Calculated properties

Compound, Symmetry, Case, Theory, Remark, Result, experiment
DyCr4Al8, "I4/mmm, tetragonal", "(1 0 1)-oriented surface, top layer half a layer of Al, then Al and Cr2Al2", DFT-r2SCAN, -, work function Φ 4.37 eV, -
BiCo2O6, P-31m, -, r2SCAN+U, -, 11 component of the elastic stiffness tensor in Voigt notation 333 GPa; 12 component of the elastic stiffness tensor in Voigt notation 149 GPa; 13 component of the elastic stiffness tensor in Voigt notation 135 GPa; 33 component of the elastic stiffness tensor in Voigt notation 247 GPa; 44 component of the elastic stiffness tensor in Voigt notation 89.2 GPa; 15 component of the elastic stiffness tensor in Voigt notation 7.7 GPa, -
Cd2ZnS3, Imm2, electrons, r2SCAN with spin–orbit coupling, -, S at carrier concentration 1e+18 cm⁻³ and T = 600 K -359 uV/K; S at carrier concentration 1e+19 cm⁻³ and T = 600 K -175 uV/K; S at carrier concentration 1e+20 cm⁻³ and T = 600 K -55 uV/K, -
AgGa2AsSe2, "I-4m2, tetragonal", -, r2SCAN+rVV10 and r2SCAN, -, Fröhlich coupling constant α for electrons 0.139; stabilisation energy of the electron polaron 3.6 meV; polaron mass for electrons 0.065 m0; dimensionless Fröhlich hole–phonon coupling constant 0.376; hole-polaron binding energy Eb 9.8 meV; hole effective mass including the polaron correction 0.61 m0, -
Na2Cu(SO4)2·6H2O, "P21/c, monoclinic", -, DFT-r2SCAN, -, hole effective mass along the b axis 50 m0, -
LaAgTa2O7, "I-4m2, tetragonal", -, DFT-r2SCAN, -, ion-clamped dielectric constant 4.34; phonon contribution to the static permittivity 31.7; index of refraction 2.08; birefringence 0.028; sub-bandgap reflectance 0.124; electronic contribution to the polarizability 20.4 Å³ per formula unit, -
HfZr2N4, Cmcm, "(001) surface, another cut", DFT-r2SCAN, may be polar, surface formation energy 1.69 J/m^2, -
Ta4WCr, "P4/mmm, tetragonal", "neutral W antisite on the Cr site, 24-atom host supercell, chemical potentials taken from the elemental phases", r2SCAN+rVV10, -, formation enthalpy -0.37 eV, -
Sr3Te2S, "P-3m1, trigonal", -, r2SCAN with spin–orbit coupling, -, intrinsic electrical conductivity in the a direction divided by the relaxation time at 900 K 0.00011 ×10¹⁸ per Ω m s; c-axis electrical conductivity per relaxation time σ/τ of the undoped material at 900 K 7.2e-05 ×10¹⁸ per Ω m s, -
Sr2ZrPbO6, "R3, rhombohedral", -, DFT-r2SCAN, doubtful, "average high-frequency dielectric constant 4.528; n_avg (long-wavelength limit, mean over directions) 2.128; linear birefringence (e-ray index minus o-ray index) -0.035", -
CaNi3, "R-3m, rhombohedral", "neutral Ca vacancy, 6c position, (x, y, z) = (0, 0, 0.14), calcium-rich environment", DFT-r2SCAN, -, unrelaxed E_form 2.56 eV; Δμ_tot 1.3 Bohr magnetons, -
Y2V4Ga3C3, "C2/c, monoclinic", -, DFT-r2SCAN, -, Y 4d partial density of states at the Fermi level per eV per Y atom 0.60; V 3d partial density of states at the Fermi level per eV per V atom 1.18; Ga 4s partial density of states at the Fermi level per eV per Ga atom 0.036; Ga 4p partial density of states at the Fermi level per eV per Ga atom 0.18; C 2p partial density of states at the Fermi level per eV per C atom 0.066, -
Rb2CuBr3Cl, Immm, -, DFT-HSE06, -, calculated band gap in one spin channel 4.10 eV, -
rhombohedral perovskite LaAlO3, -, uniaxial strain ε = -1% along [11-20], DD-PBE0, -, calculated band gap 5.27 eV, "unstrained LaAlO3 (R-3c): band gap = 5.6 eV (single crystal, optical measurement)"
Ga2SeTe2, "Imm2, orthorhombic", external pressure of 2 GPa, DFT-r2SCAN, -, lowest zone-center optical phonon frequency (negative if imaginary) 51.54 cm⁻¹; orientation-averaged phonon thermal conductivity at 300 K 5.027 W/mK; lattice thermal conductivity (κxx + κyy + κzz)/3 at 300 K with one isotope per element 5.147 W/mK, -
Y2SnGe2, "Cmmm, orthorhombic", -, DFT-r2SCAN, -, wavelength of the reflectance dip 420 nm; reflectivity at the dip 49 %, -
FeAl2B2, P4/mbm, -, DFT-r2SCAN, -, mean imaginary dielectric constant ε₂ due to interband transitions at wavelengths of 800 to 2500 nm 16, -
Pd5Au, "C2/m, monoclinic", -, r2SCAN with spin–orbit coupling, -, Au orbital moment for magnetization along the b axis 0.029 Bohr magnetons, -
Cs3TeH, "Pm-3m, cubic", -, RS-DDH, -, calculated direct band gap 3.603 eV, -
ordered GeSe0.875S0.125, "P-1, triclinic", -, r2SCAN+rVV10, -, hole eff. mass (3° from ab-plane normal) 0.67 m0; effective hole mass along a direction tilted 31° from the normal to the b–c plane 1.3 m0; hole mass mh at 30° off the b-axis 1.7 m0, -
B2 MnNi, -, -, DFT-r2SCAN, -, magnetic moment per atom 2.40 μ_B/atom, -
BaYCuS3, Cmcm, at 300 K, DFT-r2SCAN, -, phonon thermal conductivity along the a axis 3.6 W/mK; κL along b 1.8 W/mK; κL along c 2.3 W/mK, -
Rb3FeCl5, "I422, tetragonal", -, r2SCAN+U+rVV10, -, mean atomic volume 29.6 Å3/atom, -
NbV2Mn3Al6, "Imm2, orthorhombic", -, DFT-PBEsol, -, mean atomic volume 13.1 Å3/atom, -